{"compound": "B1 Pr1 Pt4", "space_group": "P6/mmm", "method": "r2SCAN+rVV10, harmonic", "upper-to-lower edge frequency ratio of the lowest phonon band gap (r2SCAN, 1 if no gap)": 1.76, "phonon zero-point energy computed with the r2SCAN functional [meV atom⁻¹]": 32.3, "vibrational contribution to the entropy at 298 K using the r²SCAN functional [J/(mol K)]": 223.2}
{"compound": "ZrGeSb", "space_group": "P4/nmm", "method": "PBEsol, quasi-harmonic to first order, at constant pressure, with the electrons' part, if any", "Cp at 300 K (PBEsol) [J/(mol K)]": 73.2}
{"compound": "Pb2 S3 Sn1", "space_group": "P-3m1", "method": "PBEsol", "wavenumber of the lowest-lying optical phonon at the Brillouin zone centre (negative if imaginary) [1/cm]": 47.92, "mean linear thermal expansivity at 300 K [×10⁻⁶ K⁻¹]": 21.36, "linear thermal expansivity normal to the c-axis at 300 K [×10⁻⁶ K⁻¹]": 22.77, "CTE ∥ c at 300 K [×10⁻⁶ K⁻¹]": 18.55, "Grüneisen parameter at 300 K": 2.413, "constant-pressure heat capacity (Cp) at 300 K [J/(mol K)]": 151.68}
{"compound": "Cl6 O4 S3", "space_group": "C2", "method": "PET-MAD, harmonic (on a structure that the potential relaxed and DFT didn't)", "upper-to-lower edge frequency ratio of the lowest phonon band gap (machine-learning potential, 1 if no gap)": 1.06, "ZPE (MLIP) [meV atom⁻¹]": 59.3, "vibrational entropy at 298 K from a machine-learning potential [J/(mol K)]": 380, "MLIP harmonic CV(298 K) [J/(mol K)]": 257}
{"compound": "ordered TaAs0.25P0.75", "space_group": "C2", "method": "PET-OMAD-S (machine-learned potential)", "mean linear thermal expansivity at 300 K [×10⁻⁶ K⁻¹]": 5.976, "Grüneisen parameter at 300 K": 1.514, "constant-pressure heat capacity (Cp) at 300 K [J/(mol K)]": 44.54, "entropy (298.15 K) [J/(mol K)]": 53.28}
{"compound": "As1 Cs1 Zn1", "space_group": "P63/mmc", "system": "element: Cs", "method": "PBEsol, harmonic", "upper bound over lower bound of the lowest phononic bandgap from DFT-PBEsol (taken as 1 without a gap)": 1, "E_ZPE from PBEsol phonons [meV atom⁻¹]": 20.6, "phonon entropy at 298 K calculated with the PBEsol functional [J/(mol K)]": 137.4, "PBEsol cesium phonon band center [1/cm]": 54, "mean force constant of Cs (PBEsol) [N/m]": 25, "1D u_rms (Cs, 0 K, PBEsol) [Å]": 0.0504}
{"compound": "In1 P2 Rb1 S6", "space_group": "P312", "system": "element: Rb", "method": "PET-OMAD, harmonic (on a structure that the potential relaxed and DFT didn't)", "upper-to-lower edge frequency ratio of the lowest phonon band gap (machine-learning potential, 1 if no gap)": 1.06, "ZPE (MLIP) [meV atom⁻¹]": 42.7, "vibrational entropy at 298 K from a machine-learning potential [J/(mol K)]": 329, "MLIP harmonic CV(298 K) [J/(mol K)]": 217, "average vibrational frequency of Rb from a machine-learning potential [1/cm]": 59, "rms displacement of Rb along one axis at 298 K from a machine-learned potential [Å]": 0.193}
{"compound": "Pd", "method": "PBEsol", "mean linear thermal expansivity at 300 K [×10⁻⁶ K⁻¹]": 10.40, "Grüneisen parameter at 300 K": 2.216, "constant-pressure heat capacity (Cp) at 300 K [J/(mol K)]": 25.61, "entropy (298.15 K) [J/(mol K)]": 36.08, "experiment": "linear thermal expansion coefficient 12 10⁻⁶/K (mean, within about 25-1000 C), Grüneisen parameter 2.3 (298 K), heat capacity 26 J/(mol K) (298.15 K, evaluated compilation), standard entropy 37.57 J/(mol K) (298.15 K)"}
{"compound": "Rb1 Sb1 Sn3 Te5", "space_group": "Cm", "system": "temperature: 300", "method": "PET-OMAD, anharmonic (SCPH), at 300 K (on a structure that the potential relaxed and DFT didn't)", "equilibrium volume at 300 K (SCPH, MLIP) [Å³ per atom]": 33.91, "SCPH vibrational entropy S_vib at 300 K (MLIP) [J/(mol K)]": 519}
{"compound": "La3 Sb5 Zr1", "space_group": "P63/mcm", "method": "PBEsol, harmonic, at constant volume", "harmonic Cv(298 K) from PBEsol [J/(mol K)]": 218.7}
{"compound": "Be1 S2 Zn1", "space_group": "R3m", "method": "PET-OMAD-S (machine-learned potential)", "wavenumber of the lowest-lying optical phonon at the Brillouin zone centre (negative if imaginary) [1/cm]": 108.8, "mean linear thermal expansivity at 300 K [×10⁻⁶ K⁻¹]": 6.423, "linear thermal expansivity normal to the c-axis at 300 K [×10⁻⁶ K⁻¹]": 6.998, "CTE ∥ c at 300 K [×10⁻⁶ K⁻¹]": 5.274, "Grüneisen parameter at 300 K": 0.782, "constant-pressure heat capacity (Cp) at 300 K [J/(mol K)]": 82.80}
{"compound": "Se5 Y6", "space_group": "C2/m", "method": "a learned potential, harmonic, on a structure that the potential relaxed and DFT didn't", "upper-to-lower edge frequency ratio of the lowest phonon band gap (machine-learning potential, 1 if no gap)": 1.21, "ZPE (MLIP) [meV atom⁻¹]": 27.2, "vibrational entropy at 298 K from a machine-learning potential [J/(mol K)]": 405}
{"compound": "Pd1 Se4 Sn1 Tl2", "space_group": "I4/mcm", "system": "element: Tl", "method": "r2SCAN+rVV10, harmonic", "upper-to-lower edge frequency ratio of the lowest phonon band gap (r2SCAN, 1 if no gap)": 1.21, "phonon zero-point energy computed with the r2SCAN functional [meV atom⁻¹]": 20.7, "vibrational contribution to the entropy at 298 K using the r²SCAN functional [J/(mol K)]": 377.6, "mean vibration frequency of thallium atoms with the r²SCAN meta-GGA [1/cm]": 40, "r²SCAN average force constant of thallium [N/m]": 24, "square root of the one-axis MSD of thallium atoms at 0 K calculated with the r²SCAN functional [Å]": 0.0492}
{"compound": "CaAl2Si2-type BaCd2As2", "space_group": "P-3m1", "method": "PBEsol", "wavenumber of the lowest-lying optical phonon at the Brillouin zone centre (negative if imaginary) [1/cm]": 54.91, "mean linear thermal expansivity at 300 K [×10⁻⁶ K⁻¹]": 14.25, "linear thermal expansivity normal to the c-axis at 300 K [×10⁻⁶ K⁻¹]": 11.95, "CTE ∥ c at 300 K [×10⁻⁶ K⁻¹]": 18.86, "Grüneisen parameter at 300 K": 1.464, "constant-pressure heat capacity (Cp) at 300 K [J/(mol K)]": 123.55}
{"compound": "Bi1 Cs2 Li1 O4", "space_group": "Cmc21", "method": "a learned potential, harmonic, on a structure that the potential relaxed and DFT didn't", "upper-to-lower edge frequency ratio of the lowest phonon band gap (machine-learning potential, 1 if no gap)": 1.09, "ZPE (MLIP) [meV atom⁻¹]": 46.6, "vibrational entropy at 298 K from a machine-learning potential [J/(mol K)]": 262.4}
{"compound": "rutile IrO2", "system": "pressure: 3 GPa", "method": "PBEsol", "wavenumber of the lowest-lying optical phonon at the Brillouin zone centre (negative if imaginary) [1/cm]": 165.3, "mean linear thermal expansivity at 300 K [×10⁻⁶ K⁻¹]": 2.404, "Grüneisen parameter at 300 K": 0.807, "constant-pressure heat capacity (Cp) at 300 K [J/(mol K)]": 52.20, "entropy (298.15 K) [J/(mol K)]": 49.11, "experiment": "IrO2 (P42/mnm) at ambient pressure: linear thermal expansion coefficient 3.8 10⁻⁶/K (in the basal plane, 300 K), heat capacity 57.3 J/(mol K) (298 K); IrO2 (tetragonal, P42/mnm) at ambient pressure: standard entropy 51 J/(mol K) (298 K)"}
{"compound": "Ca1 P4 Rh6", "space_group": "P-6m2", "method": "a learned potential, harmonic, at constant volume, on a structure that the potential relaxed and DFT didn't", "MLIP harmonic CV(298 K) [J/(mol K)]": 246}
{"compound": "In2SbP", "space_group": "P-4m2", "method": "PET-OMAD-S (machine-learned potential)", "mean linear thermal expansivity at 300 K [×10⁻⁶ K⁻¹]": 5.843, "Grüneisen parameter at 300 K": 0.684, "constant-pressure heat capacity (Cp) at 300 K [J/(mol K)]": 94.44, "entropy (298.15 K) [J/(mol K)]": 154.64}
{"compound": "ordered Ti0.5Hf0.5C", "space_group": "P4/mmm", "method": "PBEsol", "wavenumber of the lowest-lying optical phonon at the Brillouin zone centre (negative if imaginary) [1/cm]": 227.2, "mean linear thermal expansivity at 300 K [×10⁻⁶ K⁻¹]": 5.950, "linear thermal expansivity normal to the c-axis at 300 K [×10⁻⁶ K⁻¹]": 5.970, "CTE ∥ c at 300 K [×10⁻⁶ K⁻¹]": 5.909, "Grüneisen parameter at 300 K": 1.672, "constant-pressure heat capacity (Cp) at 300 K [J/(mol K)]": 36.88}
{"compound": "I4 Mg1 Zr1", "space_group": "P3m1", "method": "PBEsol, harmonic", "upper bound over lower bound of the lowest phononic bandgap from DFT-PBEsol (taken as 1 without a gap)": 1.33, "E_ZPE from PBEsol phonons [meV atom⁻¹]": 23.3, "phonon entropy at 298 K calculated with the PBEsol functional [J/(mol K)]": 252.6, "harmonic Cv(298 K) from PBEsol [J/(mol K)]": 144.0}
{"compound": "Gd1 H6 Ir1 Li1", "space_group": "F-43m", "system": "element: H", "method": "PET-OMat, harmonic, on a structure that the potential relaxed and DFT didn't", "upper-to-lower edge frequency ratio of the lowest phonon band gap (machine-learning potential, 1 if no gap)": 1.24, "ZPE (MLIP) [meV atom⁻¹]": 133.0, "vibrational entropy at 298 K from a machine-learning potential [J/(mol K)]": 148.5, "average vibrational frequency of H from a machine-learning potential [1/cm]": 1011, "average spring constant of hydrogen atoms from a machine-learned force field (MLFF) [N/m]": 75, "rms displacement of H along one axis at 0 K from a machine-learned potential [Å]": 0.1501}
{"compound": "CoRu3Al4", "space_group": "Im-3m", "method": "PET-OMAD-S (machine-learned potential)", "mean linear thermal expansivity at 300 K [×10⁻⁶ K⁻¹]": 8.495, "Grüneisen parameter at 300 K": 1.778, "constant-pressure heat capacity (Cp) at 300 K [J/(mol K)]": 178.40, "entropy (298.15 K) [J/(mol K)]": 192.24}
{"compound": "chalcopyrite CdGeP2", "method": "PET-OMAD-S (machine-learned potential)", "wavenumber of the lowest-lying optical phonon at the Brillouin zone centre (negative if imaginary) [1/cm]": 57.83, "mean linear thermal expansivity at 300 K [×10⁻⁶ K⁻¹]": 5.202, "Grüneisen parameter at 300 K": 0.664, "constant-pressure heat capacity (Cp) at 300 K [J/(mol K)]": 89.64, "entropy (298.15 K) [J/(mol K)]": 123.16, "experiment": "linear thermal expansion coefficient 3.2 10⁻⁶/K (300 K), standard entropy 135.6 J/(mol K)"}
{"compound": "Ca1 Cl3 K1", "space_group": "R-3", "method": "PBEsol, harmonic", "upper bound over lower bound of the lowest phononic bandgap from DFT-PBEsol (taken as 1 without a gap)": 1.12, "E_ZPE from PBEsol phonons [meV atom⁻¹]": 25.7, "phonon entropy at 298 K calculated with the PBEsol functional [J/(mol K)]": 196.0, "harmonic Cv(298 K) from PBEsol [J/(mol K)]": 119.5, "experiment": "Ca1 Cl3 K1 (orthorhombic, Pnma): standard entropy 196.6 J/(mol K) (298 K)"}
{"compound": "Ge1 S1 Y2", "space_group": "R-3m", "system": "temperature: 300", "method": "PET-OMAD, anharmonic (SCPH), at 300 K, on a structure that the potential relaxed and DFT didn't", "equilibrium volume at 300 K (SCPH, MLIP) [Å³ per atom]": 22.84, "SCPH vibrational entropy S_vib at 300 K (MLIP) [J/(mol K)]": 126.4}
{"compound": "ordered MgSe0.5S0.5", "space_group": "P4/mmm", "method": "PET-OMAD-S (machine-learned potential)", "mean linear thermal expansivity at 300 K [×10⁻⁶ K⁻¹]": 18.11, "Grüneisen parameter at 300 K": 1.848, "constant-pressure heat capacity (Cp) at 300 K [J/(mol K)]": 47.72, "entropy (298.15 K) [J/(mol K)]": 60.08}
{"compound": "Gd1 H8 Ti3", "space_group": "Pm-3m", "system": "element: H", "method": "a learned potential, harmonic, at constant volume, on a structure that the potential relaxed and DFT didn't", "MLIP harmonic CV(298 K) [J/(mol K)]": 114}
{"compound": "As1 Na1 Sn1", "space_group": "P63mc", "method": "PBEsol", "entropy (298.15 K) [J/(mol K)]": 126.75}
{"compound": "AlSb", "space_group": "F-43m", "method": "PET-OMAD-S (machine-learned potential)", "mean linear thermal expansivity at 300 K [×10⁻⁶ K⁻¹]": 2.601, "Grüneisen parameter at 300 K": 0.300, "constant-pressure heat capacity (Cp) at 300 K [J/(mol K)]": 45.50, "entropy (298.15 K) [J/(mol K)]": 65.12, "experiment": "linear thermal expansion coefficient 4.88 10⁻⁶/K (300 K), Grüneisen parameter 0.6 (high-temperature value, thermal expansion), heat capacity 46.4 J/(mol K) (zincblende, 298.15 K), standard entropy 64.2 J/(mol K) (298.16 K, low-temperature specific heat)"}
{"compound": "skutterudite SrRu4Sb12", "method": "a learned potential, quasi-harmonic to first order, at constant pressure, on a structure that the potential relaxed and DFT didn't", "heat capacity at constant pressure at 300 K by a learned potential [J/(mol K)]": 411}
{"compound": "GaBAs2", "space_group": "P-4m2", "method": "PET-OMAD-S (machine-learned potential)", "entropy (298.15 K) [J/(mol K)]": 101.72}
{"compound": "B2 RhY", "method": "LDA", "mean linear thermal expansivity at 300 K [×10⁻⁶ K⁻¹]": 9.045, "Grüneisen parameter at 300 K": 1.662, "constant-pressure heat capacity (Cp) at 300 K [J/(mol K)]": 49.42, "entropy (298.15 K) [J/(mol K)]": 77.30}